First-principles data

r2SCAN+U predicts that Mg5CoO6 (C2/m) has a D_calc of 4.09 g/cm3 and an E_compound − E_competing phases of 2 meV/atom. PET-OMAD-S (machine-learned potential) gives layered LiCoO2 (R-3m) (at 15 GPa) (remark: without LO-TO splitting) a highest phonon wavenumber at q = 0 (without LO–TO splitting) of 625 1/cm. As measured, LiCoO2 (rhombohedral layered, R-3m) at ambient pressure has a highest zone-centre phonon of 595 cm⁻¹ (Raman spectroscopy). GW (G0W0@PBE) gives rock-salt CaSe (Fm-3m) (-1.2% biaxial strain in the (001) plane) a calculated band gap of 3.49 eV. Measurements on unstrained CaSe (NaCl structure, Fm-3m) find a band gap of 3.85 eV (2 K, indirect, X-Gamma). r²SCAN predicts that KCuMnS2 (P4_2/mmc) has a formation energy per atom of -1.04 eV per atom. r2SCAN+U predicts that CaMg3Mn4O12 (Im-3) has a maximum local magnetic moment of 2.54 μ_B, a μ_0M_s of 0.00 T and an E(lowest non-FM order) − E(FM) of -11 meV per magnetic atom. PBEsol predicts that LiNbO3 (P63) (remark: without LO-TO splitting) has a highest phonon wavenumber at q = 0 (without LO–TO splitting) of 840 1/cm. In experiments on LiNbO3 (R-3), the highest zone-centre phonon is 738 cm⁻¹ (powder, Raman scattering). MACE-MPA-0 (machine-learned potential) predicts that shandite-type Ni3Sn2S2 (R-3m) (+1.2% uniaxial strain along [0001]) has an elastic strain energy of 0.754 meV/atom and an applied uniaxial stress (σ > 0 for tension) of 1.208 GPa. PBEsol gives Pb2ZrTiO6 (R3m) (-3% strain applied along the [0001] axis) (remark: doubtful) an average electron effective mass of 0.50 m_0. PBE predicts that Ta6SnSb (Pm-3) has a modulus of rigidity of 63 GPa and a Young's modulus of 169 GPa. r2SCAN+D4 gives defect chalcopyrite CdGa2Se4 (I-4) a mean atomic volume of 25.6 A^3/atom. Experiment gives it a volume of 25.28 Å³/atom (diffraction). PBEsol predicts that ScInN2 (P3m1) has a c33 of 158.7 GPa, a c44 of 48.71 GPa, a Voigt-Reuss-Hill Poisson ratio ν_VRH of 0.348, an aggregate compressional wave velocity VP of 6.187 km s⁻¹, a transverse elastic wave velocity in the polycrystal of 2.988 km s⁻¹ and a θD from the mean sound velocity of 407.7 K. r2SCAN+rVV10 predicts that MoSI (P-1) has a mean atomic volume of 23.6 A^3/atom. r²SCAN predicts that SmCuP2 (I4/mmm) has a formation energy per atom of -0.98 eV per atom. HSE06 gives KLuO2 (R-3m) (remark: without LO-TO splitting) a highest phonon wavenumber at q = 0 (without LO–TO splitting) of 501 1/cm. r²SCAN predicts that RbY(SeO3)Cl2 (P-1) has a net spin moment of 0.00 Bohr magnetons per atom. r²SCAN predicts that Rb2CoMnSe4 (C2) has a calculated min. direct gap of 0.48 eV. PBEsol predicts that AlB2N2P (I-4m2) ((001) in-plane biaxial strain of -2.4%) has a mean atomic volume of 9.0 A^3/atom. PW91 gives InAuPdSb (P3m1) (on the lattice of InAuCuSb) a calculated band gap of 0.00 eV. GFN1-xTB (tight binding) predicts that zinc-blende GaAs (F-43m) has a mean atomic volume of 24.1 A^3/atom. In experiments on it, the volume is 22.59 Å³/atom (diffraction). r²SCAN predicts that HgZrF6 (R-3) has a D_calc of 5.13 g/cm3 and a cohesive energy of 4.51 eV per atom. r2SCAN+rVV10 gives LiAlH4 (I-4) a mean atomic volume of 13.8 A^3/atom. Experimentally, LiAlH4 (P21/c) has a volume of 11.47 Å³/atom (diffraction). r2SCAN+rVV10 gives KPdTe (Pmma) a formation energy per atom of -0.56 eV per atom. PET-MAD-S 1.6 (machine-learned potential) predicts that HfZr3O8 (I-42m) (+1% strain applied along the [110] axis) has a mean atomic volume of 11.3 A^3/atom. PBE predicts that Y2Hf2HO (P-4m2) has a net spin moment of 0.00 Bohr magnetons per atom. r²SCAN predicts that Pr2(O2)3 (R-3c) has a mean atomic volume of 13.4 A^3/atom. r2SCAN+U predicts that Na3Co3Al2O9 (P321) has a D_calc of 4.26 g/cm3 and an E_compound − E_competing phases of 123 meV/atom. LDA predicts that β-NiZn (Pm-3m) (on the lattice of NiAl) has a density of electronic states g(E) within roughly 0.2 eV on either side of the Fermi level of 0.582 states/eV per atom, a ⟨vF⟩ of 4.560 10⁵ m/s and a maximum site-projected spin moment of 0.000 μ_B. r²SCAN predicts that Ti2Mn2BeSi (C2/m) has a D_calc of 5.14 g/cm3, a cohesive energy of 4.44 eV per atom and a DOS at EF of 0.70 per eV per atom. r²SCAN gives the (111) surface of SrNiC2 (Amm2) (spin-unpolarized) (remark: may be polar) a surface formation energy of 1.11 J m⁻². PBEsol+DMFT at 600 K, paramagnetic predicts that RbKMnCl5 (Pmmm) (double counting: following, kelvin: 600) has a paramagnetic bandgap Eg calculated with DMFT of 0.2 eV, a max. long-lived local moment mz (DMFT, PM phase) of 4.1 μ_B and a largest DMFT instantaneous local moment m_inst along the spin quantisation axis of 4.15 μ_B. LDA predicts that SnO2 (P3_221) has a calculated minimum direct energy gap of 1.103 eV. In the lab, SnO2 (P42/mnm) shows a band gap of 3.5 eV (approximate). r²SCAN predicts that In3GaS4 (R3m) has a formation energy per atom of -0.71 eV per atom.